Simulation summary

formula	symmetry	system	theory	result	lab value
ZnGdCsSe$_3$	Cmcm	-	r2SCAN+rVV10	S$_{vib}$ at 50 K 44.4 J/(mol K); S$_{vib}$ at 100 K 109.2 J/(mol K); S$_{vib}$ at 200 K 198.6 J/(mol K); S$_{vib}$ at 298 K 255.6 J/(mol K); S$_{vib}$ at 600 K 358.2 J/(mol K); S$_{vib}$ at 1000 K 434.4 J/(mol K)	-
Mn$_2$EuCa$_3$O$_8$	P4mm	-	r2SCAN+U	energy above the hull (EAH) 15 meV/atom; density of states at the Fermi level 0.41 per eV per atom; bare electronic specific heat coefficient γ 13.7 mJ/(mol K²); crystallographic density D$_x$ 5.06 g cm⁻³	-
V$_2$W$_2$CN$_3$	Cmmm	cell parameters taken from Ti$_2$V$_2$CN$_3$	PBEsol+DMFT	Sommerfeld coefficient 18.536 mJ/(mol K²)	-
PtTe	R-3m	-	r2SCAN+rVV10	S$_{vib}$ at 50 K 14.0 J/(mol K); S$_{vib}$ at 100 K 35.2 J/(mol K); S$_{vib}$ at 200 K 65.0 J/(mol K); S$_{vib}$ at 298 K 83.8 J/(mol K); S$_{vib}$ at 600 K 118.2 J/(mol K); S$_{vib}$ at 1000 K 143.4 J/(mol K)	standard entropy = 81.22 J/(mol K) (298.15 K, third-law entropy from heat capacity)
Y$_6$As$_2$PTe$_3$	C2/m	-	r2SCAN+rVV10	energy above the hull (EAH) 12 meV/atom; cohesive energy per atom 5.40 eV per atom; density of states at the Fermi level 0.35 per eV per atom; bare electronic specific heat coefficient γ 10.0 mJ/(mol K²); crystallographic density D$_x$ 5.76 g cm⁻³; energy of formation including the spin-orbit interaction -1.788 eV per atom	-
MgSnP$_2$O$_8$	C2/m	-	r²SCAN	S$_{vib}$ at 50 K 7 J/(mol K); S$_{vib}$ at 100 K 36 J/(mol K); S$_{vib}$ at 200 K 108 J/(mol K); S$_{vib}$ at 298 K 175 J/(mol K); S$_{vib}$ at 600 K 335 J/(mol K); S$_{vib}$ at 1000 K 474 J/(mol K)	-
Ni$_{16}$Mg$_6$As$_7$	Fm-3m	-	a learned potential, quasi-harmonic to first order, at constant pressure, on a structure that the potential relaxed and DFT didn't	C$_p$ at room temperature (MLIP) 693 J/(mol K)	-
CuCo3Al2	P4/mmm	-	PBEsol+DMFT	Sommerfeld coefficient 18.564 mJ/(mol K²)	-
MnCuKSe$_3$	P2$_1$/m	-	r²SCAN	energy above the hull (EAH) 17 meV/atom; cohesive energy per atom 3.38 eV per atom; density of states at the Fermi level 0.39 per eV per atom; bare electronic specific heat coefficient γ 5.46 mJ/(mol K²); crystallographic density D$_x$ 4.68 g cm⁻³	-
GaRh$_4$MgSc$_2$	R-3m	-	r²SCAN	energy above the hull (EAH) 1 meV/atom; cohesive energy per atom 5.24 eV per atom; density of states at the Fermi level 0.34 per eV per atom; bare electronic specific heat coefficient γ 6.48 mJ/(mol K²); crystallographic density D$_x$ 8.14 g cm⁻³	-
Fe$_5$Sc$_2$SiB$_2$	Pbam	-	r²SCAN	energy above the hull (EAH) 181 meV/atom; cohesive energy per atom 5.12 eV per atom; density of states at the Fermi level 0.40 per eV per atom; bare electronic specific heat coefficient γ 9.3 mJ/(mol K²); crystallographic density D$_x$ 6.11 g cm⁻³	-
Ti2CN	R-3m	-	r2SCAN+DMFT at 600 K with a fixed double counting	magnetic-ion contribution to the states at the poorer edge of the DMFT gap (0 if there is no gap or a wide band sets it) 0.00 %; electronic heat capacity coefficient by DMFT 3.44 mJ/(mol K²)	-
CuCaSrO$_3$	C2/m	-	r²SCAN	Cv (T = 50 K) 17.4 J/(mol K); Cv (T = 100 K) 57.6 J/(mol K); Cv (T = 200 K) 106.2 J/(mol K); Cv (T = 298 K) 126.0 J/(mol K); Cv (T = 600 K) 142.8 J/(mol K); Cv (T = 1000 K) 147.0 J/(mol K)	-
Ru$_4$La$_4$Si$_3$Ge	I4mm	-	PBEsol+DMFT	Sommerfeld coefficient 22.62 mJ/(mol K²)	-
InAgNi$_4$	F-43m	-	r²SCAN	energy above the hull (EAH) 128 meV/atom; cohesive energy per atom 3.93 eV per atom; density of states at the Fermi level 0.82 per eV per atom; bare electronic specific heat coefficient γ 11.58 mJ/(mol K²); crystallographic density D$_x$ 9.66 g cm⁻³	-
Ti2MnIr2CuGa2	P-4m2	-	PBEsol+DMFT	Sommerfeld coefficient 6.888 mJ/(mol K²)	-
Ca2Ni2Al	Immm	-	PBEsol+DMFT	Sommerfeld coefficient 6.960 mJ/(mol K²)	-
Al$_4$Pr$_3$Si$_6$	P-3m1	-	r²SCAN	Cv (T = 50 K) 61 J/(mol K); Cv (T = 100 K) 155 J/(mol K); Cv (T = 200 K) 254 J/(mol K); Cv (T = 298 K) 289 J/(mol K); Cv (T = 600 K) 315 J/(mol K); Cv (T = 1000 K) 321 J/(mol K)	-
Ag$_5$Br$_2$Cl$_5$	P-1	-	r2SCAN+rVV10	energy above the hull (EAH) 10 meV/atom; cohesive energy per atom 2.68 eV per atom; density of states at the Fermi level 0.36 per eV per atom; bare electronic specific heat coefficient γ 10.2 mJ/(mol K²); crystallographic density D$_x$ 5.39 g cm⁻³	-
Al$_2$Fe$_3$Nb	C2/m	-	r²SCAN	energy above the hull (EAH) 81 meV/atom; cohesive energy per atom 4.79 eV per atom; density of states at the Fermi level 0.62 per eV per atom; bare electronic specific heat coefficient γ 8.76 mJ/(mol K²); crystallographic density D$_x$ 6.59 g cm⁻³	-
GaAuTi$_4$N$_2$	P-6m2	-	r²SCAN	energy above the hull (EAH) 18 meV/atom; cohesive energy per atom 5.60 eV per atom; density of states at the Fermi level 0.52 per eV per atom; bare electronic specific heat coefficient γ 9.84 mJ/(mol K²); crystallographic density D$_x$ 7.69 g cm⁻³; energy of formation including the spin-orbit interaction -1.283 eV per atom	-
L21 AlZrCo$_2$	-	-	r²SCAN	S$_{vib}$ at 50 K 4.4 J/(mol K); S$_{vib}$ at 100 K 24.4 J/(mol K); S$_{vib}$ at 200 K 70.4 J/(mol K); S$_{vib}$ at 298 K 104.8 J/(mol K); S$_{vib}$ at 600 K 170.8 J/(mol K); S$_{vib}$ at 1000 K 221.2 J/(mol K)	-
Co$_3$MnAs$_4$	P2/m	-	r²SCAN	energy above the hull (EAH) 62 meV/atom; cohesive energy per atom 3.83 eV per atom; density of states at the Fermi level 0.40 per eV per atom; bare electronic specific heat coefficient γ 7.52 mJ/(mol K²); crystallographic density D$_x$ 7.56 g cm⁻³	-
AgAuRhY	Pmmm	-	PBEsol+DMFT	Sommerfeld coefficient 1.140 mJ/(mol K²)	-